Simulation summary

Task: estimate the DFT-r2SCAN result for Li2Cu2PuS4 (space group C2/m, #12).
Answer: width of the fully spin-polarized energy window below the VBM 0.07 eV and spin splitting between the conduction band edges 1.47 eV

Q: What does DFT-HSE06 give for the (10-1) In2Te5 surface (space group C2/m, #12) (terminated by a half-occupied layer of Te, with Te and Te beneath, from the bulk band edges)?
A: The E_vac − E_VBM is 5.19 eV.

Task: estimate the r2SCAN+rVV10 result for Ba8SrSb6 (space group R-3).
Answer: formation enthalpy -1.26 eV per atom

Q: What does r2SCAN+U+rVV10 give for NaLiMn2Br6 (space group R3, #146)?
A: The electron effective mass in the ab plane is 1.8 m_0 and the me* along c is 1.7 m_0.

Q: What does r2SCAN+SOC give for the (100) LuPb2 surface (space group I4/mmm, #139) (7.7 Å thick)?
A: The electron work function is 3.64 eV.

Task: estimate the DFT-r2SCAN result for Mn2ZnIn (space group P4/mmm).
Answer: nearest-neighbour Mn–In distance 2.83 angstrom and nearest-neighbour Mn–Zn distance 2.83 angstrom

Task: estimate the LAK result for Ca3In4O9 (space group R32, #155) (remark: doubtful).
Answer: direction-averaged hole mass mh (harmonic mean) 1.695 m_0

Q: What does HSE06+SOC give for holes in TeOF2 (space group P21)?
A: The Seebeck coefficient at 600 K and a carrier concentration of 1e+18 cm⁻³ is 715 uV/K, the Seebeck coefficient at 600 K and a carrier concentration of 1e+19 cm⁻³ is 517 uV/K, the Seebeck coefficient at 600 K and a carrier concentration of 1e+20 cm⁻³ is 320 uV/K and the Seebeck coefficient at 600 K and a carrier concentration of 1e+21 cm⁻³ is 135 uV/K.

Task: estimate the r2SCAN with HSE06 band edges result for a N_O center in K2NiF4-type Ca2GeO4 (4c site (0, 0.5, 0), most favorable growth conditions for this defect) (remark: further charges may be stable).
Answer: formation energy with the Fermi level at midgap 2.32 eV

Q: What does r2SCAN+rVV10 give for BaSr2As4 (space group Fdd2) (at 600 K)?
A: The single-grain lattice thermal conductivity κl (a axis, 100 nm grain) is 0.65 W/(m K), the lattice thermal conductivity κL of an individual 100 nm crystallite along the b axis is 0.68 W/(m K) and the grain-interior phonon thermal conductivity parallel to c at 100 nm grain size is 0.58 W/(m K).

Task: estimate the DFT-r2SCAN result for paired Zn-on-Zr and Zr-on-Zn antisites in Zr3ZnN (space group Cmcm, #63) (charge: 0).
Answer: formation energy of a pair of neighbouring anti-site defects 3.36 eV

Task: estimate the r2SCAN with HSE06 band edges result for a Ti_Ta center in trirutile-type MgTa2O6 (in the growth limit that most favours this defect) (remark: further charges may be stable).
Answer: formation energy with the Fermi level at midgap 0.14 eV

Q: What does r2SCAN+rVV10 give for TiO2(110) (P4_2/mnm) covered by tetragonal CrO2(110), lattice match 2 (remark: this method failed a lab check: work of separation)?
A: The ideal work of separation is 2.20 J/m^2.

Q: What does r2SCAN+rVV10 give for K2SnBr4 (space group P21212)?
A: The calculated band gap Eg is 2.53 eV.

Task: estimate the MS2 result for HfTi3C2N2 (space group Pmmm, #47) (under biaxial strain of +1% in the (001) plane).
Answer: calculated band gap Eg 0.00 eV

Task: estimate the DFT-r2SCAN result for Mg3In (space group Pmmm, #47).
Answer: EFG Vzz (In) 7.13 ×10²¹ V/m², quadrupole asymmetry parameter for indium 0.08, magnitude of e²qQ/h at the In site 133 MHz and highest-frequency In NQR line 22.2 MHz

Task: estimate the r2SCAN+rVV10 with HSE06 band edges result for I on Te's site in Sc2Te3 (space group Fddd) (site 32h at 0.12 0.37 0.54, in the growth that favours it most).
Answer: formation energy with the Fermi level at midgap 0.09 eV

Task: estimate the GW (G0W0 from r2SCAN) result for K2NiF4-type Sr2VO4.
Answer: calculated minimum direct band gap 1.57 eV, calculated SOC-corrected band gap 1.36 eV, QP renormalization factor Z_VBM 0.70 and spectral weight of the quasiparticle peak at the CBM 0.70
In experiments on Sr2VO4 (I4/mmm), the band gap is 0.2 eV (film, optical conductivity).

Task: estimate the DFT-r2SCAN result for cubic perovskite CsSnCl3.
Answer: elastic shear modulus 11 GPa and Young's modulus 29 GPa

Q: What does r2SCAN+rVV10 give for Aem2 Ta3S2(010) on P-43m Cu3NbS4(110)?
A: The shortest interatomic distance across the interface is 2.26 angstrom.

Q: What does DFT-r2SCAN give for TaCrP4 (space group Cm, #8)?
A: The magnitude of the Cr spin magnetic moment with spin-orbit coupling is 1.50 μ_B.

Task: estimate the PET-OMat-S (machine-learned potential) result for SrLa (space group P-6m2, #187).
Answer: lowest Γ-point phonon frequency excluding acoustic modes (imaginary reported as negative) 50.36 cm^-1

Q: What does DFT-HSE06 give for Mo on In's site next to interstitial O in bixbyite In2O3 (space group Ia-3) (remark: shallow levels aren't counted)?
A: The q_min (most negative stable charge) is 0 e.

Task: estimate the HISS result for chalcopyrite AgInSe2 (space group I-42d, #122).
Answer: calculated smallest valence-to-conduction band gap at the same k-point 1.249 eV
Measurements on it find a band gap of 1.2 eV (chalcopyrite, 298 K).